DFT results

Formula, Space group, System, Functional, Result, observed
rhombohedral germanium(II) telluride, -, -, HSE06, theoretical band gap 0.80 eV, optical gap = 0.5 eV
tetragonal AlB2N3, #119, -, PW91, shear modulus (Hill average) 222.3 GPa; Young's modulus (Hill average) 531.9 GPa; elastic constant C11 651.7 GPa; elastic constant C12 40.11 GPa; elastic constant C13 163.1 GPa, -
monoclinic SrV2O6 (strontium metavanadate), #12, -, r²SCAN+rVV10, formation energy -2.83 eV per atom, -
orthorhombic WNiB2, #51, -, "r²SCAN, harmonic", ratio of the lowest phonon gap's upper edge to its lower (1 if there is no gap) by r2SCAN 1.33; top of the phonon spectrum by r2SCAN 795 cm⁻¹; lowest optical phonon at Γ (negative if imaginary) by r2SCAN 138 cm⁻¹; mean frequency of Ni's vibrations by r2SCAN 197 cm⁻¹; root-mean-square displacement of Ni along one axis at 298 K by r2SCAN 0.066 Å; root-mean-square displacement of Ni along one axis at 0 K by r2SCAN 0.0398 Å, -
K2NaIrF6, Fm-3m, -, HSE06, theoretical band gap 4.64 eV, -
alpha-germanium(II) selenide, -, -, GW (G0W0@PBE), theoretical band gap 0.87 eV, "band gap = 1.0 eV (single crystal, optical absorption)"
2H-BaNiO3, P63/mmc, -, r2SCAN, density 6.13 g/cm³; cohesive energy 5.00 eV/atom, -
orthorhombic Cu4Zn2ZrGeS8, #38, -, PET-MAD-S 1.6 (machine-learned potential), volume 19.2 Å³ per atom, -
tetragonal TiIr3, #139, -, PBEsol, density 18.32 g/cm³; mean distance to the nearest neighbour 2.712 Å; lattice constant a 3.836 Å; lattice constant c 7.694 Å; mean distance from the Ir site to its 12 nearest neighbours 2.715 Å, -
Mn2CoCuSb2, R3m, -, r2SCAN, theoretical band gap 0.00 eV, -
solid solution of 16% Si in Ge grown at 800 °C and containing 10^20.11 Ga dopant atoms per cm³, -, -, our DFT code (r²SCAN), log10 of the holes per cm³ 20.11; supersaturation -0.481 eV, -
baddeleyite-type NbNO, P21/c, "(010) surface, 7.5 Å film", r2SCAN, surface electron affinity 2.03 eV, -
monoclinic Cs2PoSe3, #8, -, r²SCAN+rVV10, formation energy -0.87 eV per atom, -
RbNaTa2O6, Amm2, no spin, r2SCAN, density 7.39 g/cm³; cohesive energy 6.33 eV/atom, -
cubic TaOsGe, #216, -, r2SCAN, formation energy -0.16 eV per atom, -
monoclinic Lu2TaReN6, #7, pair: Re Ta, "a learned potential, in random cells that it relaxed and DFT didn't", "ordering energy by a learned potential, in cells that it relaxed and DFT didn't -10 meV per atom", -
Y4Cu5Ge3, P-6m2, -, r2SCAN, density 6.51 g/cm³; energy above competing phases 20 meV/atom; cohesive energy 4.59 eV/atom; states at Fermi level 0.55 per eV per atom, -
SnF2, P4/nmm, -, r²SCAN+rVV10, volume 15.3 Å³ per atom, SnF2 (P212121): volume = 18.11 Å³/atom (diffraction)
Li5Zn2, R-3m, on the lattice of Li5Sn2, PBEsol, resistivity at 300 K 27.0 μΩ cm, -
tetragonal B2NAs, #115, +3% uniaxial strain along [110], PBEsol, volume 9.6 Å³ per atom, -
tetragonal Sr2ZrSnO6, #87, -, PBE, static dielectric constant 28.7, -
monoclinic LiFeNbO4, #8, -, r²SCAN+U, density 4.67 g/cm³; energy above competing phases 43 meV/atom, -
rock-salt zirconium(IV) carbide, #225, +2.25% biaxial strain in the (001) plane, r2SCAN, volume 13.5 Å³ per atom, "unstrained ZrC (Fm-3m): volume = 12.98 Å³/atom (298 K, diffraction)"
Hg impurity in 1000-nm-thick Ga19In17N36 with a doping concentration of 3 × 10¹⁶ cm⁻³, -, -, VASP (HSE06 on PBE+U geometries), level above the valence edge 0.7583 eV; open-circuit voltage 1.34 V, -